DFT results

Task: estimate the MACE-MPA-0 (machine-learned potential) result for tetragonal AlAgTi (I4mm, no. 107).
Answer: shear modulus (Hill average) 53.74 GPa, Young's modulus (Hill average) 139.6 GPa, elastic constant C11 186.1 GPa, elastic constant C12 69.85 GPa, elastic constant C13 97.49 GPa and elastic constant C33 140.6 GPa

Q: What does LDA give for CsCl-type CsI (Pm-3m)?
A: The shear modulus (Hill average) is 10.20 GPa, the Young's modulus (Hill average) is 25.53 GPa, the elastic constant C11 is 29.87 GPa, the elastic constant C12 is 10.75 GPa, the elastic constant C44 is 10.65 GPa and the highest zone-centre vibration of the computed cell is 77.88 cm⁻¹.
When it is measured, the shear modulus is 7.37 GPa (CsCl type, 286 K, Hill average of single-crystal elastic constants, ultrasonic pulse), the Young's modulus is 18 GPa (cubic, polycrystal, 293 K), the C11 is 24.6 GPa (CsCl structure, 298 K, adiabatic), the C12 is 7.93 GPa (single crystal, 4.2 K) and the C44 is 6.29 GPa (CsCl type, single crystal, 298 K).

Task: estimate the MACE-MPA-0+D3(BJ) (machine-learned potential) result for rhombohedral LiO3Br (R3m, no. 160).
Answer: shear modulus (Hill average) 8.00 GPa, Young's modulus (Hill average) 21.51 GPa, elastic constant C11 56.32 GPa, elastic constant C12 32.36 GPa, elastic constant C13 2.64 GPa and elastic constant C33 35.85 GPa

Q: What does SevenNet-l3i5 (machine-learned potential) give for hexagonal LiScGe (P6_3mc, no. 186) (remark: doubtful)?
A: The shear modulus (Hill average) is 40.39 GPa, the Young's modulus (Hill average) is 100.3 GPa, the elastic constant C11 is 122.8 GPa, the elastic constant C12 is 46.00 GPa, the elastic constant C13 is 37.27 GPa and the elastic constant C33 is 99.87 GPa.

Q: What does PBEsol give for zinc-blende BeS (F-43m)?
A: The shear modulus (Hill average) is 66.16 GPa, the Young's modulus (Hill average) is 161.8 GPa, the elastic constant C11 is 160.3 GPa, the elastic constant C12 is 65.71 GPa and the elastic constant C44 is 82.84 GPa.

Task: estimate the LDA result for cubic RbBr (Fm-3m, no. 225) (at the lattice parameters of RbI).
Answer: shear modulus (Hill average) 5.68 GPa, Young's modulus (Hill average) 12.92 GPa, elastic constant C11 14.49 GPa, elastic constant C12 1.68 GPa and elastic constant C44 5.24 GPa
Measurements on unstrained RbBr (NaCl structure, Fm-3m) find a Young's modulus of 16.71 GPa (polycrystal, 298 K, Voigt-Reuss-Hill average of single-crystal constants, from single-crystal elastic constants). Measurements on unstrained RbBr (rock salt, Fm-3m) find a shear modulus of 6.35 GPa (single crystal, 300 K, Hill average of measured single-crystal constants, ultrasonic pulse).

Q: What does PBEsol give for rhombohedral KAsF6 (R-3m, no. 166)?
A: The shear modulus (Hill average) is 7.86 GPa, the Young's modulus (Hill average) is 20.64 GPa, the elastic constant C11 is 30.50 GPa, the elastic constant C12 is 15.92 GPa and the elastic constant C13 is 8.85 GPa.

Task: estimate the PBEsol result for zinc-blende GaN.
Answer: shear modulus (Hill average) 106.9 GPa, Young's modulus (Hill average) 269.7 GPa, elastic constant C11 271.2 GPa, elastic constant C12 146.9 GPa and elastic constant C44 153.8 GPa
When GaN (F-43m) is measured, the C11 is 285 GPa (4.7 K, picosecond acoustics). When GaN (F-43m) is measured, the Young's modulus is 293 GPa (film, Berkovich nanoindentation), the C12 is 149 GPa (film, 515 nm, 295 K, surface Brillouin scattering) and the C44 is 157.7 GPa (film, 515 nm, 295 K, surface Brillouin scattering). When GaN (wurtzite, P63mc) is measured, the shear modulus is 121 GPa (single crystal, indentation).

Task: estimate the PET-OMAD-S (machine-learned potential) result for cubic LuH2.
Answer: shear modulus (Hill average) 98.33 GPa, Young's modulus (Hill average) 226.9 GPa, elastic constant C11 236.4 GPa, elastic constant C12 45.66 GPa, elastic constant C44 100.3 GPa and Poisson's ratio (Hill average) 0.154

Q: What does PBEsol give for cubic ordered Cs0.25Rb0.75Br (Pm-3m, no. 221)?
A: The shear modulus (Hill average) is 6.51 GPa, the Young's modulus (Hill average) is 16.83 GPa, the highest zone-centre vibration of the computed cell is 98.52 cm⁻¹, the energy of mixing from RbBr and CsBr in the Fm-3m structure is 7.614 meV/atom, the Poisson's ratio (Hill average) is 0.292 and the longitudinal speed of sound in a polycrystal is 2.512 km/s.

Q: What does PET-OMAD-S (machine-learned potential) give for trigonal GaCaGeH (P3m1, no. 156)?
A: The shear modulus (Hill average) is 33.39 GPa, the Young's modulus (Hill average) is 83.06 GPa, the elastic constant C11 is 130.9 GPa, the elastic constant C12 is 46.55 GPa, the elastic constant C13 is 27.08 GPa and the elastic constant C33 is 62.83 GPa.

Task: estimate the PBEsol result for NaCl-type SnSb (remark: doubtful).
Answer: shear modulus (Hill average) 23.62 GPa, Young's modulus (Hill average) 62.58 GPa, Poisson's ratio (Hill average) 0.325, longitudinal speed of sound in a polycrystal 3.584 km/s, transverse speed of sound in a polycrystal 1.826 km/s and elastic Debye temperature 200.2 K
As measured, SnSb (rhombohedral, incommensurately modulated superlattice, R-3m) has a Debye temperature of 208 K (calorimetric, specific heat).